Computed values

BaPt3Al2 (P6/mmm, hexagonal) / DFT-r2SCAN / ΔH_f: -1.03 eV atom⁻¹
MgMn2As2 (P-3m1, trigonal) / DFT-r2SCAN / crystallographic density D_x: 4.84 g/cm³ / cohesive energy: 3.33 eV atom⁻¹
CdCl2-type manganese(II) chloride / DFT-r2SCAN / site magnetic moment (max.): 4.45 μB / net magnetization: 0.00 T / ferromagnetic stabilization energy relative to the lowest competing magnetic order: -2 meV per magnetic atom
BeBON (P3m1, trigonal) / DFT-PBE / crystallographic density D_x: 3.20 g/cm³ / energy above the lowest-energy combination of other phases: 159 meV/atom / cohesive energy: 6.43 eV atom⁻¹
AlBN2 (R3m, rhombohedral), +3% isotropic strain within the (0001) plane / GW (G0W0 from PBEsol) / calculated band gap: 4.47 eV
SrVHO2 (P4/mmm), u: 6.5, double counting: following, kelvin: 600 / PBEsol+DMFT at 600 K with U = 6.5 eV, paramagnetic / energy gap from paramagnetic DMFT: 0.0 eV / DMFT mass renormalization: 7.4 / Sommerfeld constant per formula unit calculated within DMFT: 30.6 mJ/(mol K²) / largest PM-state long-lived site magnetic moment along one axis calculated with DMFT: 1.9 μB / largest equal-time local moment along one axis in DMFT: 2.20 μB
MoRuZn (P4/mmm, tetragonal) / DFT-r2SCAN / crystallographic density D_x: 10.16 g/cm³ / energy above the lowest-energy combination of other phases: 85 meV/atom / cohesive energy: 4.49 eV atom⁻¹ / DOS at the Fermi level: 0.54 per eV per atom
Ti2Ga6SiC (R-3m), wavelength: 532, thickness: 10 / DFT-PBEsol / smallest principal plasma frequency ħω_p: 2.89 eV / reflectance at 532 nm: 82 % / LSPR quality factor −ε′/ε″ (λ = 532 nm): 1.35 / L*: 94 / CIELAB a*: 3 / CIE b*: 0.00
HfNI (R-3m) / r2SCAN+D4 / crystallographic density D_x: 8.46 g/cm³
hexagonal dimanganese phosphide / DFT-r2SCAN / crystallographic density D_x: 6.27 g/cm³ / energy above the lowest-energy combination of other phases: 13 meV/atom / cohesive energy: 3.82 eV atom⁻¹ / DOS at the Fermi level: 0.48 per eV per atom [lab value: density 6.32 g/cm³ (Fe2P type)]
rock-salt potassium hydride / DFT-PBEsol / K_0: 15 GPa [lab value: bulk modulus 15.6 GPa (powder, high-pressure X-ray diffraction)]
BaCu2Se2 (I4/mmm) / r2SCAN, Reuss's bound at 300 K / bulk modulus (Reuss bound) at room temperature calculated with r²SCAN: 55.6 GPa
PdCr2Se4 (Fd-3m, cubic) / DFT-r2SCAN / site magnetic moment (max.): 2.85 μB / net magnetization: 0.41 T / Fermi-level spin polarization magnitude: 24 % / ferromagnetic stabilization energy relative to the lowest competing magnetic order: 39 meV per magnetic atom
Na2Ti2Sb2O (I4/mmm, tetragonal) / DFT-r2SCAN / volume per atom: 20.5 A^3/atom [lab value: volume 20.40 Å³/atom (diffraction)]
YTc2Si2 (I4/mmm, tetragonal) / DFT-r2SCAN (remark: the magnetic order is undecided) / site magnetic moment (max.): 0.23 μB / net magnetization: 0.07 T / Fermi-level spin polarization magnitude: 24 % / ferromagnetic stabilization energy relative to the lowest competing magnetic order: 1 meV per magnetic atom
Ra2H3Br (P-3m1) / DFT-r2SCAN / ΔH_f: -1.07 eV atom⁻¹
SrTi2Bi2O (P4/mmm, tetragonal) / PBEsol+DMFT at 600 K with a fixed double counting / DMFT magnetic-ion character of the band-edge states (lesser of the two edge values, 0 if there is no gap or a broad band defines it): 0.0 %
NaCrTe2 (P-3m1) / DFT-r2SCAN / net magnetic moment μ: 0.00 Bohr magnetons per atom [lab value: saturation moment per atom 0.65 μB (single crystal, in a saturating field, 2 K, SQUID magnetometry)]
ordered CuI0.75Br0.25 (P-43m, cubic) / PET-OMAD-S (machine-learned potential) / ΔH_f: -0.26 eV atom⁻¹
CaGe2F6 (C2/c, monoclinic) / DFT-PBE / crystallographic density D_x: 2.38 g/cm³ / energy above the lowest-energy combination of other phases: 3 meV/atom / cohesive energy: 4.54 eV atom⁻¹
LuFe2Ga8 (I4/mmm) / DFT-r2SCAN / ΔH_f: -0.04 eV atom⁻¹
B20 CoSi (P213) / PET-OMAD-S (machine-learned potential) / K_0: 226 GPa [lab value: bulk modulus 207 GPa]
Cs2SnBr4Cl2 (I4/mmm, tetragonal) / DFT-PBEsol / volume per atom: 33.8 A^3/atom
chalcopyrite copper gallium telluride / r2SCAN with spin-orbit coupling / Rashba coupling strength α_R at the bottom of the conduction band in r2SCAN: 0.00 eV Å / valence-band-edge valley splitting calculated with r²SCAN: 0.000 meV
hcp magnesium (P6_3/mmc, hexagonal) / DFT-PBEsol / out-of-plane (c-axis) ρλ product: 8.524 10⁻¹⁶ Ω m²
B3N2As (I-4m2, tetragonal) / HSE06@PBE / calculated band gap: 1.53 eV
CsGeF5 (Fmm2, orthorhombic) / DFT-PBE / volume per atom: 34.6 A^3/atom
Hf3NbC4 (Pm-3m, cubic) / DFT-PBEsol / volume per atom: 11.9 A^3/atom
BaCd5 (P6/mmm, hexagonal), wavelength: 250, thickness: 10 / DFT-PBEsol / smallest principal plasma frequency ħω_p: 4.71 eV / plasma frequency anisotropy ω_p,mid/ω_p,max along the principal axes: 0.84 / reflectance at 250 nm: 61 % / LSPR quality factor −ε′/ε″ (λ = 250 nm): 1.44 / L*: 88 / CIELAB a*: -1
ZnBeSe2 (I-42d) / DFT-r2SCAN / volume per atom: 19.8 A^3/atom
platinum (Fm-3m, cubic), nonmagnetic calculation / DFT-r2SCAN / calculated band gap: 0.00 eV [lab value: Pt (Fm-3m): band gap 0 eV (a metal, no gap)]
WS2–MoS2 alloy (20% MoS2) doped with Ta to 10^20.56 cm⁻³, grown at 1100 °C, anion share 0.6 and a hydrogen partial pressure of 10^−4 bar, with a post-growth anneal at 675 °C / VASP (PBEsol with hybrid band edges) (remark: hydrogen from H2 or its compound with the anion, whichever gives it the lower chemical potential) / log10 p (cm^-3): 20.56 / chemical potential excess over saturation: -0.0106 eV